monoclinic silicon monoarsenide, Si-site vacancy, 4i site at (0.37, 0, 0.59); r2SCAN+rVV10 with HSE06 band edges (remark: further charges may be stable); emission width at 300 K (hole capture at charge -2): 0.30 eV
stillwellite-type calcium borophosphate, holes; r2SCAN with spin–orbit coupling; Seebeck coefficient at 300 K (doping 1e+18 per cm³): 659 μV/K; Seebeck coefficient at 300 K (doping 1e+19 per cm³): 462 μV/K; Seebeck coefficient at 300 K (doping 1e+20 per cm³): 270 μV/K; Seebeck coefficient at 300 K (doping 1e+21 per cm³): 93 μV/K
Nb4B3C2 (Cmcm); r²SCAN; formation energy: -0.76 eV/atom
silver indium ditelluride (R3m); LDA (remark: doubtful: it includes the strain energy of another functional's geometry); energy relative to the I-42d structure: 50.98 meV/atom
trieuropium tetrasulfide (I-43d); r2SCAN+D3; volume: 22.1 Å³/atom; vs measured: volume = 22.14 Å³/atom (diffraction)
RhPt3Zn4 (P4/mmm); r²SCAN; electrons per atom (filled shells, Rh 4d): 8.8; band centre from the Fermi level (filled shells, Rh 4d): -2.39 eV; electrons per atom (filled shells, Pt 5d): 9.3; band centre from the Fermi level (filled shells, Pt 5d): -3.66 eV; electrons per atom (filled shells, Zn 3d): 10; band centre from the Fermi level (filled shells, Zn 3d): -7.48 eV
CuAlTe1.792S0.208 (I-42d), random alloy; r2SCAN+rVV10; mixing energy: 19.2 meV/atom; interaction parameter: 0.412 eV per shared site; density: 5.21 g/cm³; volume above Vegard's law: -0.1 %
Mo2RuAl (Immm); r²SCAN; elastic constant (C44): 107 GPa; elastic constant (C55): 153 GPa; elastic constant (C66): 151 GPa
MgZn2F6 (P-31m), (10-10) surface, 8.8-Å-thick slab; vdW-DF3-opt2 (remark: doubtful: it includes the strain energy of another functional's geometry); surface energy: 0.81 J/m2
InAs(110) (F-43m) covered by Cu6Sn5(001) (C2/c); r2SCAN+rVV10; shortest distance across: 2.31 Å; interface dipole: -0.17 eV
LiPd6Pt (Fm-3m), (111) surface; RPBE; adsorption energy of H by RPBE: -0.55 eV; adsorption energy of S by RPBE: -1.69 eV; adsorption energy of H less that of S by RPBE: 1.15 eV
Co3Ni4Pd (P2/m); HSE (remark: doubtful: it includes the strain energy of another functional's geometry); formation energy: -0.12 eV/atom